Simulation summary

We ran r²SCAN on PbGe2S6 (Fdd2) (remark: doubtful: this method may have relaxed the cell to another structure than the given one) and found that its mean electronic relative permittivity is 5.541. When LiLa2AuO2Se2 (P-4m2) (+2.4% biaxial strain in the (001) plane) is calculated with GGA-PBEsol (remark: doubtful), the mean electronic relative permittivity is 7.990 and the long-wavelength refractive index (mean over directions) is 2.827. We ran GGA-PBEsol on TiSiC2 (R3m) (remark: doubtful) and found that its mean electronic relative permittivity is 14.20 and its long-wavelength refractive index (mean over directions) is 3.769. We ran GGA-PBEsol on ordered LiCaBr2.5Cl0.5 (P1) and found that its mean electronic relative permittivity is 3.334 and its long-wavelength refractive index (mean over directions) is 1.826. When Na2Li2CaP2 (R-3m) (-2.4% uniaxial strain along [1-100]) is calculated with r2SCAN+D4, the mean electronic relative permittivity is 6.516 and the long-wavelength refractive index (mean over directions) is 2.553. We ran LDA on ordered Sr0.5Ca0.5Cl2 (P4/mmm) (1/1 SL) and found that its mean electronic relative permittivity is 3.169, its long-wavelength refractive index (mean over directions) is 1.780 and its birefringence (extraordinary less ordinary index) is 0.002. We ran r2SCAN+D3(BJ)-ATM on ordered NaBeAs0.75P0.25 (I4mm) and found that its mean electronic relative permittivity is 7.123 and its long-wavelength refractive index (mean over directions) is 2.669. We ran r²SCAN on Ba2SrY4O9 (R3) and found that its mean electronic relative permittivity is 3.803, its long-wavelength refractive index (mean over directions) is 1.950 and its birefringence (extraordinary less ordinary index) is 0.017. We ran r²SCAN on RbTaSI3Cl (P1) and found that its mean electronic relative permittivity is 4.293 and its long-wavelength refractive index (mean over directions) is 2.072. When Ga2STe2 (Imm2) (pressurized to 4 GPa) is calculated with GGA-PBEsol (remark: doubtful), the mean electronic relative permittivity is 10.96 and the long-wavelength refractive index (mean over directions) is 3.310. When low-cristobalite AlPO4 (C2221) is calculated with GGA-PBEsol, the mean electronic relative permittivity is 2.206 and the long-wavelength refractive index (mean over directions) is 1.485. Experimentally, AlPO4 (P3221) has an electronic permittivity of 2.32 (in the basal plane, optical value quoted from Weber's handbook). Experimentally, AlPO4 (berlinite, P3121) has a refractive index of 1.524 (at 589 nm). We ran GGA-PBEsol on ordered Mg0.25Cd0.75S0.5Te0.5 (Fmm2) (remark: doubtful) and found that its mean electronic relative permittivity is 6.986 and its long-wavelength refractive index (mean over directions) is 2.643.